Crystal	Symmetry	Case	Functional	Remark	Result	measured
rhombohedral ordered Zn0.25Hg0.75Te	No. 160	-	HSE12s	-	theoretical electronic band gap 0.4 eV	-
tetragonal Ba2Zn3AlSn4	No. 115	-	r²SCAN	-	free-carrier plasma energy without interband screening 4.34 eV; smallest eigenvalue of the unscreened plasma frequency tensor 0.82 eV; position of the lowest plasmon resonance 11.71 eV; fraction of incident sunlight absorbed by an opaque specimen 41 %; visible light transmittance of a 10 nm film 18 %; hyperbolic window width 0.59 eV	-
ScB12 on ZnO(0001)	-	-	r²SCAN	-	γ_int -1.74 J m-2	-
orthorhombic ordered Hg0.25Zn0.75Te (110)	No. 31	terminated by HgTe over ZnTe	r2SCAN+rVV10	-	specific surface energy 0.3 J m-2	-
rhombohedral Ni3Zn2	No. 166	-	r²SCAN	-	resistivity × MFP, worst axis 8.36 ×10⁻¹⁶ Ω m²	-
LiYNiSi	F-43m	-	r²SCAN	-	average volume per atom 15 Å^3/atom	-
rhombohedral Y3ScO6	No. 148	-	PBEsol	-	softest optical mode frequency at q = 0 (negative if unstable) 105.4 cm-1; one-third of the trace of the high-frequency dielectric tensor 4.194; n_avg (long-wavelength limit, mean over directions) 2.048; refractive index difference ne − no -0.022	-
hexagonal Ca3PtIn3Sn2	No. 189	-	r²SCAN	-	PDOS(EF) of calcium 3d orbitals per eV per atom of Ca 0.19; PDOS(EF) of platinum 5d orbitals per eV per atom of Pt 0.071; PDOS(EF) of indium 5s orbitals per eV per atom of In 0.050; PDOS(EF) of indium 5p orbitals per eV per atom of In 0.25; PDOS(EF) of tin 5s orbitals per eV per atom of Sn 0.007; PDOS(EF) of tin 5p orbitals per eV per atom of Sn 0.32	-
monoclinic C4H12Mo5N2O16	No. 15	-	r2SCAN+U+rVV10	-	energy above the convex hull 186 meV/atom; crystal density 3.31 g cm⁻³	-
rhombohedral HgRhF6	No. 148	-	r²SCAN	-	basal-plane hole effective mass 10 m_0; hole effective mass along the c axis 12 m_0	-
P63/mmc InSe (0001)/Pmc21 ScAlN2 (010) [wurtzite (10-10)] heterointerface	-	-	r2SCAN+rVV10 with HSE06 band edges	-	valence band offset of InSe with respect to ScAlN2 -0.49 eV; conduction band offset of InSe with respect to ScAlN2 -3.58 eV	-
pyrochlore Mn2In2O7	-	-	r2SCAN+U	-	pressure coefficient of the highest-frequency mode 5.6 cm-1/GPa; Grueneisen coefficient of the highest-lying vibrational mode 1.63; minimum Grüneisen coefficient of vibrational modes with wavenumbers of at least 50 cm-1 0.36; bulk modulus 219 GPa	bulk modulus 240 GPa (powder, high-pressure X-ray diffraction)
monoclinic Ag2InGaTe2Se2	No. 5	-	HSE06+SOC	-	σ/τ (undoped, best-conducting axis, 600 K) 0.00021 ×10¹⁸ per Ω m s; σ/τ (undoped, best-conducting axis, 900 K) 0.010 ×10¹⁸ per Ω m s; intrinsic conductivity per relaxation time σ/τ at 600 K along the second most conductive axis 0.00020 ×10¹⁸ per Ω m s; intrinsic conductivity per relaxation time σ/τ at 900 K along the second most conductive axis 0.0098 ×10¹⁸ per Ω m s; undoped conductivity-to-relaxation-time ratio in the third most conductive principal direction at 600 K 0.00018 ×10¹⁸ per Ω m s; undoped conductivity-to-relaxation-time ratio in the third most conductive principal direction at 900 K 0.0089 ×10¹⁸ per Ω m s	-
P-3m1 Ag2F (10-10)/P-3m1 CaMg2As2 (10-11)	-	-	r2SCAN+rVV10 with HSE06 band edges	this method failed a lab check: a barrier's change between two metals on one substrate	n-type SBH 1.57 eV; p-type SBH 0.269 eV	-
tetragonal Sc10Pb4N3	No. 139	-	r²SCAN	-	average volume per atom 19 Å^3/atom	-
tetragonal ordered TiIn0.5Al0.5	No. 123	under biaxial strain of +1.6% in the (100) plane	MACE-MPA-0 (machine-learned potential)	-	average volume per atom 18 Å^3/atom	-
BaLaFeNbO6	I-4	-	HSE06	-	magnitude of the largest Fe magnetic moment within atomic spheres 3.43 μB	-
Ba3Hf2O7	I4/mmm	O vacancy, site 2b at 0 0 0.5, in the growth that favours it most	r2SCAN with HSE06 band edges	further charges may be stable	defect formation enthalpy with the Fermi energy at midgap -1.07 eV	-
amorphous 44SnO2-29SiO2-27ZnO (mol%)	-	-	r2SCAN+rVV10	a learned potential made the glass	mass per unit volume 5.095 g cm⁻³; Young's modulus E 101 GPa; average cation coordination number 4.91; mean bond length 1.940 Å; energy of formation from the elements -2.07 eV atom⁻¹	-
monoclinic Ca3Rh2Bi4	No. 12	-	r2SCAN+rVV10	-	free-carrier plasma energy without interband screening 2.59 eV; smallest eigenvalue of the unscreened plasma frequency tensor 1.67 eV; position of the lowest plasmon resonance 13.58 eV; fraction of incident sunlight absorbed by an opaque specimen 49 %; visible light transmittance of a 10 nm film 35 %; hyperbolic window width 0.00 eV	-
tetragonal Li4NbO4	No. 87	-	r²SCAN	-	principal component of the electric field gradient at the lithium site 0.17 ×10²¹ V/m²; asymmetry parameter η of the Li EFG tensor 0.09; magnitude of e²qQ/h at the Li site 0.160 MHz; position of the highest-frequency peak in the lithium NQR spectrum 0.080 MHz; principal component of the electric field gradient at the niobium site 43.3 ×10²¹ V/m²; asymmetry parameter η of the Nb EFG tensor 0.00	-
I41/amd ThSiO4 (100)/Pmn21 Cu3AsS4 (010) heterointerface	-	-	r2SCAN+rVV10 with HSE06 band edges	-	valence band offset of ThSiO4 with respect to Cu3AsS4 -3.18 eV; conduction band offset of ThSiO4 with respect to Cu3AsS4 2.66 eV	-
tetragonal Y4BSeS2	No. 119	-	r²SCAN	-	elastic stiffness C11 222 GPa; elastic stiffness C12 27.4 GPa; elastic stiffness C13 27.7 GPa; elastic stiffness C33 181 GPa; elastic stiffness C44 46.6 GPa; elastic stiffness C66 49.9 GPa	-
monoclinic C14H8Br2S2	No. 15	-	r2SCAN+rVV10 shifted to the HSE06 gap	-	b-axis refractive index at 589 nm 1.78; 589 nm refractive index for polarization 35° off the c-axis 2.06; refractive index at 589 nm in a direction 48° from the a axis 2.21	-